Compound & Space group & System & Functional & Remark & Result & experiment \\
\hline
Cu2CdSiSe4 & Pmn21 & - & r2SCAN's bands fitted to HSE06's (with spin-orbit coupling) & - & energy gap E$_{g}$ of the band structure used, at the HSE06+SOC level 1.57 eV & - \\
monoclinic C$_{6}$H$_{6}$NNaO$_{3}$S & P2$_{1}$/c & - & r2SCAN+rVV10 & - & bulk elastic modulus 15 GPa & - \\
CuAu-ordered GaAs$_{0.5}$P$_{0.5}$ & P$\bar{4}$m2 & - & DFT (r2SCAN) & - & compressive thermal stress along a per unit temperature rise in a fixed cell at 300 K 1.4 MPa/K; thermal pressure coefficient along the b axis at 300 K 1.4 MPa/K; compressive thermal stress along c per unit temperature rise in a fixed cell at 300 K 1.4 MPa/K & - \\
trigonal NiAuPb$_{2}$ intermetallic & P$\bar{3}$m1 & biaxial ε$_{∥}$ = -1.2%, (10$\bar{1}$0) plane & DFT (r2SCAN) & - & c lattice constant 5.243 Å; crystal density 12.86 g/cm^3; mean NN distance 2.684 Å; minimum first-shell coordination distance d$_{min}$ of Pb 2.747 Å; longest Pb bond length in the first coordination shell 2.934 Å; strain perpendicular to the (10$\bar{1}$0) plane 1.415 % & - \\
SrAg2Ga & P63/mmc & - & DFT (r2SCAN) & - & formation energy per atom -0.27 eV atom⁻¹ & - \\
rhombohedral Pb$_{3}$Bi$_{4}$O$_{9}$ (lead bismuth oxide) & R3 & - & hybrid DFT (HSE06) & - & magnetic moment per atom 0.00 μB/atom & - \\
monoclinic SrGdAgS$_{3}$ (strontium gadolinium silver sulfide) & C2/m & - & DFT (r2SCAN) & - & valence-band separation E$_{v1}$ − E$_{v2}$ within the VBM spin channel 0.52 eV & - \\
tetragonal Hf$_{2}$Ni$_{3}$Au intermetallic & P4mm & - & DFT (r2SCAN) & - & density of electronic states at ε$_{F}$ 0.37 per eV per atom & - \\
Zr3CS3 & P21/m & - & DFT (r2SCAN) & - & formation energy per atom -1.65 eV atom⁻¹ & - \\
monoclinic Ni2 O6 Rb2 Te1 & C2/m & - & r2SCAN+U & - & conduction-band density-of-states effective mass 0.47 m0; conduction band effective density of states N$_{c}$ at 300 K 8.1e+18 per cm³; gap to the next-higher conduction band in the same spin channel 1.00 eV; hole effective mass 13 m0; hole density-of-states effective mass 16 m0; valence-band effective DOS at 300 K 1.6e+21 per cm³ & - \\
tetragonal Ag2 Li1 P1 S4 & I$\bar{4}$2m & - & DFT (r2SCAN) & - & energy offset between the first and second valence bands 0.26 eV & - \\
L12 MnNi$_{3}$ & - & -2% [001] uniaxial strain & HISS & doubtful: the run may have ended in a false, metastable or unconverged electronic or spin state & lowest zone-centre optic mode frequency (negative when imaginary) 209.2 1/cm & - \\
SC16 GaAs & - & - & GFN1-xTB (tight binding) & - & mean atomic volume 22.1 Å3/atom & GaAs (F-43m): volume = 22.59 Å³/atom (diffraction) \\
tetragonal MgGaTiO$_{4}$ (magnesium gallium titanium oxide) & P4$_{1}$22 & - & r2SCAN+U & - & n(Ga 4s) per atom summed over filled states 0.5; VBM-referenced center of mass of the occupied Ga 4s partial DOS -8.15 eV; n(Ga 4p) per atom summed over filled states 0.8; VBM-referenced center of mass of the occupied Ga 4p partial DOS -6.20 eV; n(Ti 3d) per atom summed over filled states 2.1; VBM-referenced center of mass of the occupied Ti 3d partial DOS -3.44 eV & - \\
orthorhombic Ir$_{2}$Zn$_{5}$Ga intermetallic & Immm & - & DFT (r2SCAN) & - & n(Ir 5d) per atom summed over filled states 8.5; occupied Ir 5d band centre relative to E$_{F}$ -2.99 eV; n(Zn 3d) per atom summed over filled states 10; occupied Zn 3d band centre relative to E$_{F}$ -7.61 eV; n(Ga 4s) per atom summed over filled states 1.4; occupied Ga 4s band centre relative to E$_{F}$ -7.06 eV & - \\
HoPdBi & F-43m & Bi vacancy & r2SCAN with HSE06 band edges & - & no. of unpaired e⁻ (charge +1) 0.00; no. of unpaired e⁻ (charge 0) 1 & - \\
tetragonal LiBiPd$_{2}$O$_{4}$ (lithium bismuth palladium oxide) & P4/nmm & - & DFT (r2SCAN) & - & ratio of bulk to shear moduli (K/G) 2.72; speed of longitudinal sound waves 4.00 km/s; v$_{t}$ 1.99 km/s; v$_{m}$ 2.23 km/s; Debye temperature 282 K; minimum lattice thermal conductivity 0.80 W/(m·K) & - \\
triclinic C$_{20}$H$_{24}$CoN$_{14}$O$_{4}$ & P$\bar{1}$ & - & r2SCAN+rVV10 & - & cobalt electric field gradient (V$_{zz}$) -13.1 ×10²¹ V/m²; asymmetry parameter of the electric field gradient at Co 0.77; magnitude of C$_{Q}$(Co) 133 MHz; position of the highest-frequency peak in the cobalt NQR spectrum 26.7 MHz & - \\
hexagonal HoGa$_{2}$ intermetallic & P6/mmm & - & DFT (r2SCAN) & - & gallium electric field gradient (V$_{zz}$) 0.60 ×10²¹ V/m²; asymmetry parameter of the electric field gradient at Ga 0.00; magnitude of C$_{Q}$(Ga) 2.46 MHz; position of the highest-frequency peak in the gallium NQR spectrum 1.23 MHz & - \\
Nb6CP2 & P21/c & - & DFT (r2SCAN) & - & average Bader volume of Nb 15.3 Å³; average Bader volume of C 10.8 Å³; average Bader volume of P 17.9 Å³ & - \\
(SiO$_{2}$)$_{0.674}$(SrO)$_{0.221}$(Al$_{2}$O$_{3}$)$_{0.105}$ glass & - & - & r2SCAN+rVV10 & a learned potential made the glass & mean Born effective charge of aluminum 2.60 e; mean Born effective charge of oxygen -1.69 e; mean Born effective charge of silicon 3.10 e; mean Born effective charge of strontium 2.42 e & - \\
cubic Cd$_{7}$SnTe$_{8}$ (cadmium tin telluride) & F$\bar{4}$3m & - & hybrid DFT (HSE06) & - & calculated fundamental gap including spin–orbit effects 0.11 eV & - \\
tetragonal RuRh$_{6}$Ga intermetallic & P4/mmm & - & DFT (r2SCAN) & - & G 139 GPa; Young modulus 356 GPa; Poisson coefficient 0.28; crystal density 11.9 g/cm^3; bulk modulus of elasticity 265 GPa; universal anisotropic index 0.23 & - \\
Ti8MoBi2 & C2/m & - & DFT (r2SCAN) & - & mean atomic volume 18.6 Å3/atom & - \\